Crystal; Space group; Case; Method; Remark; Result; measured
Ba3Sn2As4; P21/c; -; r²SCAN+rVV10; -; "conduction-band effective mass at 19° from the a axis 0.41 mₑ; effective mass of electrons at an angle of 19° to the normal of the ab plane 0.62 mₑ; electron effective mass along b 2.5 mₑ"; -
BaZrO3 (barium zirconium oxide); I4/mcm; -; HSE06; -; computed band-gap energy 4.70 eV; BaZrO3 (Pm-3m): band gap 4.97 eV (powder, 295 K, diffuse reflectance)
NiPd(NH3)4(C2O4)2·4H2O; I222; -; r²SCAN+U+rVV10; -; V/N 8.9 Å3/atom; -
Na2CuPS4; I-4; -; SCAN+rVV10; doubtful; hole effective mass mh* harmonically averaged over directions 6.686 mₑ; -
Y3Pt2Al9; Immm; -; r2SCAN; -; "number of electrons in occupied 4d states per Y atom 2.2; centre of gravity of the occupied Y 4d states with respect to the Fermi energy -2.21 eV; number of electrons in occupied 5d states per Pt atom 9.0; centre of gravity of the occupied Pt 5d states with respect to the Fermi energy -4.19 eV; number of electrons in occupied 3p states per Al atom 2.2; centre of gravity of the occupied Al 3p states with respect to the Fermi energy -3.30 eV"; -
LaZn2Si2; P4/mmm; -; r2SCAN; -; "spectral reflectance R(λ) at 450 nm 58 %; spectral reflectance R(λ) at 550 nm 58 %; spectral reflectance R(λ) at 633 nm 56 %; spectral reflectance R(λ) at 650 nm 56 %"; -
LiTlOsBr6; P-31c; -; HSE06; -; computed minimum direct band gap 1.52 eV; -
Ag2CuPSe4; I-4; -; MACE-MPA-0 (machine-learned potential); -; V/N 24.0 Å3/atom; -
Ti2SiGe; P2/m; -; HSE06; without LO-TO splitting; highest-frequency Γ mode without LO–TO splitting 354 1/cm; -
MgFeTi4O10; Amm2; -; r²SCAN+U; -; "elastic tensor component C11 277 GPa; elastic tensor component C12 117 GPa; elastic tensor component C13 102 GPa; elastic tensor component C22 319 GPa; elastic tensor component C23 158 GPa; elastic tensor component C33 290 GPa"; -
In2Ga4Sn3; C2/m; -; r2SCAN; -; "elastic tensor component C44 2.7 GPa; elastic tensor component C55 15.1 GPa; elastic tensor component C66 16.5 GPa; elastic tensor component C15 -9.1 GPa; elastic tensor component C25 -6.2 GPa; elastic tensor component C35 8.0 GPa"; -
MnNi2Rh5; I4/mmm; -; r2SCAN; -; "Mn magnetic moment 3.72 μB; Ni magnetic moment -0.83 μB"; -
Na3AlAs2; Ibam; -; r²SCAN+rVV10; -; E_form -0.65 eV atom⁻¹; -
Mo3Pd2N; P4132; neutral palladium vacancy, Pd-rich; r2SCAN; -; "defect formation energy (no ionic relaxation) 2.26 eV; ΔM_net 0.0 μB"; -
MnPt2Al; P4/mmm; (110) slab, 8.0 Å slab; HSE06; not the ground state; work function 4.59 eV; -
MoS2 on In2Se3-tet; -; -; r²SCAN+rVV10 with HSE06 band edges; this method failed a lab check: barrier for holes; VBO (bottom layer − the top layer) 0.747 eV; -